Calculated properties

According to PBEsol, a slab cut parallel to the (111) plane of gold (thickness ~12 Å, Al replacing the outermost Au atoms) (remark: doubtful) has a vertical distance between the top and bottom atoms of 9.234 Å.
According to PBEsol, NiAs-type PtSn in P6$_3$/mmc (under biaxial strain of -1.2% in the (0001) plane) has an average volume per atom of 19.7 Å3/atom. Measurements on unstrained PtSn (P63/mmc) find a volume of 19.91 Å³/atom (diffraction).
At the PBE+U level, RbNiVF$_6$ in Imma shows a highest spin magnetic moment among all atomic sites of 1.890 μB.
According to PBE+D4, rock salt rubidium bromide in Fm$\bar{3}$m has an average volume per atom of 42.3 Å3/atom. Measurements on it find a volume of 40.65 Å³/atom (diffraction).
According to HSE06, Cs$_2$LiScF$_6$ in Fm$\bar{3}$m has a calculated lowest direct bandgap of 9.15 eV.
At the a learned potential, quasi-harmonic to first order, on a structure that the potential relaxed and DFT didn't level, Li$_2$LaIn in Fm$\bar{3}$m shows an α$_L$ (directional avg., 300 K, ML potential) of 17.3 ppm/°C, a linear thermal expansivity α averaged over 300–1000 K with a machine-learned force field of 18.2 ppm/°C, an average Grüneisen parameter at 300 K from a machine-learning potential of 1.35, an α$_V$ K$_T$ (300 K, ML potential) of 2.31 MPa/K, a linear thermal expansion coefficient along the a axis at 300 K from a machine-learning potential of 17.3 ppm/°C and a MLIP-predicted axial thermal expansion coefficient α$_b$ at 300 K of 17.3 ppm/°C.
At the VASP (PBEsol with hybrid band edges) level, GaSb containing 10^19 Cd atoms/cm³, grown at 400 °C and anion richness 0.65 (0 = anion-poor, 1 = anion-rich) shows a log₁₀ of the hole density in cm⁻³ of 19.00, a log10(compensating charge concentration [cm^-3]) of 13.33 and a supersaturation of the dopant of -0.0778 eV.
According to PBE, C15 ScAl$_2$ (remark: without LO-TO splitting) has a highest phonon wavenumber at q = 0 (without LO–TO splitting) of 462 cm⁻¹.
According to r²SCAN+rVV10, Ag$_2$Lu$_2$MgTe$_5$ in R3m has a formation energy per atom of -0.96 eV per atom.
According to r2SCAN, K$_4$PbO$_3$ in Cc (spin polarisation off) has an average volume per atom of 23.0 Å3/atom. Experimentally, K4PbO3 (Pbca) has a volume of 21.81 Å³/atom (diffraction).
At the HSE06 level, Bi$_2$PtO$_2$Br$_4$ in P2$_1$/m shows a calculated VBM–CBM gap of 2.16 eV.
At the r2SCAN level, LaYSi$_2$ in Cmcm shows a volumetric mass density of 4.96 g/cm^3, an energy relative to competing phases of 52 meV atom⁻¹, a cohesive energy of 5.15 eV per atom and a density of states at the Fermi energy of 0.58 per eV per atom.
At the r²SCAN+rVV10 level, germanium tetrabromide in I$\bar{4}$3m shows a Br EFG V$_{zz}$ of 58.77 10²¹ V/m², an EFG asymmetry parameter η at Br of 0.00, a ⁷⁹Br NQR frequency of 219.33 MHz and a C$_Q$(⁷⁹Br) of 438.65 MHz.
According to PBEsol, zinc blende gallium antimonide in F$\bar{4}$3m has a G$_H$ of 30.79 GPa, a Young's modulus (Voigt–Reuss–Hill average) of 77.00 GPa, a C11 of 80.83 GPa, a C12 of 36.77 GPa, a C44 of 38.53 GPa and a ν$_H$ of 0.251. In the lab, it shows a shear modulus of 34.2 GPa (isotropic average of measured elastic constants), a Young's modulus of 76 GPa (cubic, 298 K), a C11 of 88.34 GPa (cubic), a C12 of 40.3 GPa (cubic), a C44 of 43.16 GPa (single crystal, 298 K) and a Poisson's ratio of 0.248 (isotropic average of measured elastic constants).
According to PET-OMat-S (machine-learned potential), Al3P2N in Cmc21 has an average volume per atom of 16.6 Å3/atom.
At the rev-vdW-DF2 level, LiAl(CN$_2$)$_2$ in C2/m shows a volumetric mass density of 2.41 g/cm^3 and an energy relative to competing phases of 34 meV atom⁻¹.
At the r2SCAN level, Mg$_2$NbBO$_6$ in Pnma (temperature: 300, grain: 20) shows a maximum directional lattice thermal conductivity at 300 K from the Boltzmann transport equation with r2SCAN of 8.79 W/m·K, a mean κ$_{lat}$ at 300 K with no phonon–isotope scattering (r2SCAN phonon BTE) of 7.93 W/m·K, a four-phonon scattering rate of heat-carrying phonons normalized to their total rate at 300 K (Boltzmann equation, r2SCAN functional) of 3 % and a mean free path above which phonons carry half of the heat at 300 K (Boltzmann transport, r²SCAN) of 42.1 nm.
According to PBEsol+U+V, CoFeSiO4 in Imma (element: Fe) has an average linear-response Hubbard U of 6.99 eV, an average intersite interaction V with the ligands from linear-response theory of 0.76 eV and a d-orbital contribution to the valence band maximum from PBEsol+U+V of 16 %.
At the r2SCAN level, Na$_3$RuO$_3$ in Cmcm shows an average volume per atom of 14.4 Å3/atom.
According to r²SCAN+rVV10, Pb$_2$(HF$_2$)(PF$_6$)F$_2$ in P$\bar{1}$ has a calculated VBM–CBM gap of 6.05 eV.
According to PW91+SOC, MoPt in Pmma (remark: doubtful: the average over energy may be far from the value at the Fermi level itself, and can even change the other way) has a density of states within about 0.2 eV of the Fermi energy of 0.734 states/eV per atom.
At the PBEsol level, K2LuZn3Ge3 in P3m1 shows an average volume per atom of 24.1 Å3/atom.
According to r2SCAN, B2 RhGa in Pm-3m has a volumetric mass density of 10.59 g/cm^3, an energy relative to competing phases of -59 meV atom⁻¹, a cohesive energy of 4.87 eV per atom and a density of states at the Fermi energy of 0.30 per eV per atom.
At the PBEsol level, Zr$_2$HfC$_3$ in I4/mmm shows an average volume per atom of 12.6 Å3/atom.